compound	symmetry	functional	remark	result	observed
cobalt chloride (CoCl2)	I-43m	r²SCAN+U+rVV10	-	Néel temperature TN 60 K; T_MFA 96 K; paramagnetic Curie temperature θp -96 K; width of the magnon spectrum 17 meV; maximum magnon velocity 5.6 km/s	CoCl2 (CdCl2 type, R-3m): Curie-Weiss temperature 38.1 K (magnetic susceptibility); CoCl2 (hexagonal layered, R-3m): Néel temperature 25 K
GdSeCl	Pmmn	r²SCAN+rVV10	-	Néel temperature TN 4.4 K; T_MFA 11 K; paramagnetic Curie temperature θp -22 K; width of the magnon spectrum 1.2 meV; maximum magnon velocity 0.70 km/s	-
Nb2Co2Pt	P4/mbm	r2SCAN	The state that began with all its spins parallel has moments of quite other sizes, and lies 11 meV per spin above this order in r2SCAN, which is far less than in the model. So its spins don't follow the model, and none of these values can be relied on	Néel temperature TN 158 K; T_MFA 237 K; paramagnetic Curie temperature θp 88 K; width of the magnon spectrum 264 meV; maximum magnon velocity 59 km/s	-
C3H6MnN4O4	Pca2_1	r²SCAN+rVV10	-	Néel temperature TN 10 K; T_MFA 19 K; paramagnetic Curie temperature θp -20 K; width of the magnon spectrum 2.0 meV; maximum magnon velocity 1.5 km/s	-
KGdHgSe3	Cmcm	r²SCAN+rVV10	-	Néel temperature TN 2.2 K; T_MFA 5.9 K; paramagnetic Curie temperature θp -6.9 K; width of the magnon spectrum 0.44 meV; maximum magnon velocity 0.23 km/s	-
NiRh2Pt	P4mm	r2SCAN	-	Néel temperature TN 191 K; T_MFA 241 K; width of the magnon spectrum 647 meV	-
BaCoO2	P3_121	r2SCAN	-	Néel temperature TN 266 K; T_MFA 409 K; paramagnetic Curie temperature θp -401 K; width of the magnon spectrum 77 meV; maximum magnon velocity 27 km/s	Néel temperature 335 K (by magnetic susceptibility, on a powder)
Tl2MnCrS4	Fddd	r2SCAN	-	Néel temperature TN 123 K; T_MFA 315 K; maximum magnon velocity 11 km/s; minimum magnon velocity v_min 4.4 km/s	-
AgCoF3	R-3c	r²SCAN+U	-	Néel temperature TN 92 K; T_MFA 127 K; paramagnetic Curie temperature θp -133 K; width of the magnon spectrum 22 meV; maximum magnon velocity 7.8 km/s	-
MoO(OH)	P21/m	r²SCAN+U+rVV10	-	Néel temperature TN 116 K; T_MFA 234 K; paramagnetic Curie temperature θp -285 K; width of the magnon spectrum 43 meV; maximum magnon velocity 18 km/s; minimum magnon velocity v_min 3.2 km/s	-